Computed values

Calculations on fcc platinum(110)/cubic copper(I) bromide (110) with r²SCAN+rVV10 with HSE06 band edges (remark: this method failed a lab check: a barrier's change between two metals on one substrate) yield an n-type barrier height of 1.22 eV and a p-type barrier height of 0.96 eV. With r²SCAN + SOC, we obtain for free holes in CuGaTeS (Cc, no. 9) (remark: The undoped crystal's own electrons and holes change the coefficient by 10 μV/K or more up to 10¹⁸ per cm³ at 900 K, and the second set's often at heavier doping and lower temperature too. Those values hang on the gap, and on giving electrons and holes the same relaxation time. r2SCAN usually makes a gap too narrow. HSE06 gives these bands a gap of 1.55 eV) a Seebeck coefficient at 900 K and a carrier concentration of 1e+18 cm⁻³ of 597 uV/K, a Seebeck coefficient at 900 K and a carrier concentration of 1e+19 cm⁻³ of 480 uV/K, a Seebeck coefficient at 900 K and a carrier concentration of 1e+20 cm⁻³ of 296 uV/K and a Seebeck coefficient at 900 K and a carrier concentration of 1e+21 cm⁻³ of 152 uV/K. With r2SCAN, we obtain for an O_i-Ti_Zr pair in baddeleyite (zirconium dioxide) (remark: the host may rearrange around Ti_Zr–O_i(-3)) a (2-/3-) level relative to the valence band maximum of 3.59 eV. Calculations on Ni2Cu2Al (I4/mmm, no. 139) ((001) in-plane biaxial strain of +2%, no out-of-plane cell relaxation) with EAM (force field) yield a strain-induced change in total energy of 6.738 meV/atom and an average of the two in-plane principal stresses (tension taken as positive) of 4.142 GPa. Calculations on Fe3Ge2O8 (P21/c, no. 14) with r²SCAN+U yield a cell volume per atom of 11.2 Å³ per atom. In the lab, Fe3Ge2O8 (P21/c) shows a volume of 11.06 Å³/atom (diffraction). With r²SCAN+U, we obtain for ordered Ba0.5Sr0.5CuO2 (P4/mmm, no. 123) (remark: without scattering by spins) a r2SCAN+U phonon thermal conductivity in the a direction at 300 K from Boltzmann transport theory of 8.42 W/m-K, a lattice contribution to the thermal conductivity along b at 300 K (Peierls–Boltzmann equation, r2SCAN with a Hubbard U correction) of 8.42 W/m-K, a c-axis lattice thermal conductivity at 300 K from the Boltzmann transport equation with r2SCAN+U of 3.66 W/m-K, a maximum directional κL at 300 K from the r2SCAN+U phonon Boltzmann transport equation of 8.42 W/m-K and a κl,avg (300 K, isotopically pure, BTE, r²SCAN+U) of 6.88 W/m-K. With r2SCAN, we obtain for Eu2(CN2)Cl2 (C2/m) (at 600 K) a single-grain lattice thermal conductivity κl (a axis, 100 nm grain) of 1.7 W/m-K, a lattice thermal conductivity along the b axis within a single 100 nm grain of 1.4 W/m-K and an intragrain lattice thermal conductivity along c for a grain size of 100 nm of 1.1 W/m-K. Calculations on SrPt2Au10 (Fmmm, no. 69) with r2SCAN yield a cell volume per atom of 19.0 Å³ per atom. Calculations on barium diphosphate (Amm2, no. 38) with r2SCAN yield a theoretical band gap Eg of 5.22 eV. With r2SCAN, we obtain for NdPd3S4 (Pm-3n, no. 223) a Nd 5d PDOS at EF (states/eV/Nd atom) of 0.021, a Pd 4d PDOS at EF (states/eV/Pd atom) of 0.53 and a S 3p PDOS at EF (states/eV/S atom) of 0.32. With r2SCAN, we obtain for Ni21Sn2B6 (Fm-3m, no. 225) a relative change in magnetic moment per unit volumetric strain, (dM/M)/(dV/V) of 2.87 and a K of 235 GPa. With r²SCAN+rVV10, we obtain for BaSb (P-62m, no. 189) (calculated at 300 K) a phonon frequency at 50% of cumulative κ_lat (grain size 100 nm) of 42 1/cm and a phonon frequency at 90% of cumulative κ_lat (grain size 100 nm) of 86 1/cm.